Crystal	Space group	Case	experimental value	Functional	Remark	Result
Na2BiInTe4	P2/m, No. 10	-	-	r²SCAN	-	lowest optical phonon frequency at Γ (imaginary shown as negative) 37.56 cm^-1
Cr2Ta2C3	C2/m, No. 12	+2% biaxial strain in the (010) plane	-	SevenNet-l3i5 (machine-learned potential)	-	lowest optical phonon frequency at Γ (imaginary shown as negative) 83.58 cm^-1
AlB2-type CrB2	P6/mmm	+1.5% biaxial strain in the (0001) plane	-	GGA-PBEsol	-	lowest optical phonon frequency at Γ (imaginary shown as negative) 429.3 cm^-1
Cu2CdSiSe3Te	Cm, No. 8	-	-	r²SCAN	-	lowest optical phonon frequency at Γ (imaginary shown as negative) 45.80 cm^-1
CsCl3	R-3m, No. 166	-	-	MACE-MPA-0 (machine-learned potential)	-	lowest optical phonon frequency at Γ (imaginary shown as negative) 52.89 cm^-1
Pt3Pd	I4/mmm, No. 139	-	-	EAM (force field)	-	lowest optical phonon frequency at Γ (imaginary shown as negative) 105.9 cm^-1
Cd3SbClI2	Pm, No. 6	-	-	HSE06	-	lowest optical phonon frequency at Γ (imaginary shown as negative) 23.92 cm^-1
Ca3AlO	Pm-3m, No. 221	-0.5% uniaxial strain along [110]	-	r²SCAN	-	lowest optical phonon frequency at Γ (imaginary shown as negative) 149.0 cm^-1
moissanite-6H (SiC)	-	-	-	r²SCAN	-	lowest optical phonon frequency at Γ (imaginary shown as negative) 147.0 cm^-1
MnSeTe	P3m1, No. 156	-	-	r2SCAN+rVV10	-	lowest optical phonon frequency at Γ (imaginary shown as negative) 106.7 cm^-1
Mn2FeSi	P4/mmm, No. 123	on the lattice of Mn2FeZn	-	GGA-PBEsol	-	lowest optical phonon frequency at Γ (imaginary shown as negative) 129.7 cm^-1
Ru2PtAl3	Cmmm, No. 65	-	-	r²SCAN	-	lowest optical phonon frequency at Γ (imaginary shown as negative) 112.1 cm^-1
ordered Si0.3Ge0.7	R3m, No. 160	+2% biaxial strain in the (0001) plane	-	GGA-PBEsol	-	lowest optical phonon frequency at Γ (imaginary shown as negative) 47.73 cm^-1
WTiS2Se2	P-6m2, No. 187	on the lattice of WNbS2Se2	-	rVV10	-	lowest optical phonon frequency at Γ (imaginary shown as negative) 19.75 cm^-1
Ag2InGaSe2Te2	C2	+3% biaxial strain in the (001) plane	-	HSE06	-	lowest optical phonon frequency at Γ (imaginary shown as negative) 20.01 cm^-1
Ca2ZnCd3Ga2Al2	C2	-	-	r²SCAN	-	lowest optical phonon frequency at Γ (imaginary shown as negative) 53.38 cm^-1
LaIrAl3	I4mm, No. 107	-	-	N12	-	lowest optical phonon frequency at Γ (imaginary shown as negative) 73.11 cm^-1
L21 MnNi2Sb	-	-	-	GGA-PBEsol	-	lowest optical phonon frequency at Γ (imaginary shown as negative) 131.7 cm^-1
Rb2HfBr4I2	C2/m	-2.4% uniaxial strain along [010]	-	GGA-PBEsol	-	lowest optical phonon frequency at Γ (imaginary shown as negative) 18.58 cm^-1; average high-frequency dielectric constant 3.788; long-wavelength refractive index n∞ averaged over polarisation directions 1.946
rhombohedral BaTiO3	-	+1% biaxial strain in the (10-10) plane	unstrained BaTiO3 (P4mm): thermal conductivity 0.048 W/(cm K), or 4.8 W/(m K) (polycrystal, 300 K), thermal conductivity 4.2 W/(m K) (single crystal, in the basal plane, 295 K, scanning thermal microscopy), thermal conductivity 4 W/(m K) (along c, 300 K, steady state)	r²SCAN	-	lowest optical phonon frequency at Γ (imaginary shown as negative) 136.9 cm^-1; Tr(κL)/3 at 300 K 5.958 W/m-K; phonon thermal conductivity κph in the plane normal to c at 300 K 6.217 W/m-K; c-axis phonon thermal conductivity κph at T = 300 K 5.440 W/m-K; isotropic average of the lattice thermal conductivity tensor at 300 K in the absence of isotopic disorder 5.981 W/m-K
RbKCdO2	I4mm, No. 107	-	-	MACE-MPA-0 (machine-learned potential)	-	lowest optical phonon frequency at Γ (imaginary shown as negative) 63.17 cm^-1
ordered Mg0.5Hg0.5SiSb2	I-4, No. 82	-	-	PET-MAD-S 1.6 (machine-learned potential)	-	lowest optical phonon frequency at Γ (imaginary shown as negative) 39.16 cm^-1
stannite Cu2CdSiTe4	-	-2% uniaxial strain along [100]	-	r²SCAN	-	lowest optical phonon frequency at Γ (imaginary shown as negative) 43.93 cm^-1
Gd3ScO	Pm-3m, No. 221	+2.4% biaxial strain in the (001) plane	-	GGA-PBEsol	not the ground state	lowest optical phonon frequency at Γ (imaginary shown as negative) 95.43 cm^-1
ordered In0.5Al0.5P0.75As0.25	P-4m2, No. 115	+3% uniaxial strain along [110]	-	GFN1-xTB (tight binding)	-	lowest optical phonon frequency at Γ (imaginary shown as negative) 32.05 cm^-1
BaS2	Immm	-	-	HSE06	-	lowest optical phonon frequency at Γ (imaginary shown as negative) 97.96 cm^-1
Ti4PbN2	Cmcm	-	-	PET-OMAD-S (machine-learned potential)	-	lowest optical phonon frequency at Γ (imaginary shown as negative) 76.72 cm^-1
ordered AlAs0.8Sb0.2	R3m, No. 160	-	-	GFN1-xTB (tight binding)	-	lowest optical phonon frequency at Γ (imaginary shown as negative) -25.92 cm^-1
SrPbH6	R-3, No. 148	-	-	PET-MAD-S 1.6 (machine-learned potential)	-	lowest optical phonon frequency at Γ (imaginary shown as negative) 99.77 cm^-1
Sc2AlN3	Immm, No. 71	at 10 GPa	-	GGA-PBEsol	-	lowest optical phonon frequency at Γ (imaginary shown as negative) 193.8 cm^-1; Tr(κL)/3 at 300 K 23.00 W/m-K; isotropic average of the lattice thermal conductivity tensor at 300 K in the absence of isotopic disorder 23.01 W/m-K
CaRu2SiGe	I4mm	-	-	GGA-PBEsol	-	lowest optical phonon frequency at Γ (imaginary shown as negative) 151.9 cm^-1; 300 K lattice-scattering resistivity in the basal plane 19.89 μΩ·cm; phonon-limited resistivity along the c axis at 300 K 53.66 μΩ·cm; EPC constant λ 0.196; conduction-electron mean free path at 300 K 9.646 nm
MgAg2SiTe4	I-42m, No. 121	-3% biaxial strain in the (100) plane, other dimensions held	-	MACE-MPA-0 (machine-learned potential)	-	lowest optical phonon frequency at Γ (imaginary shown as negative) 20.24 cm^-1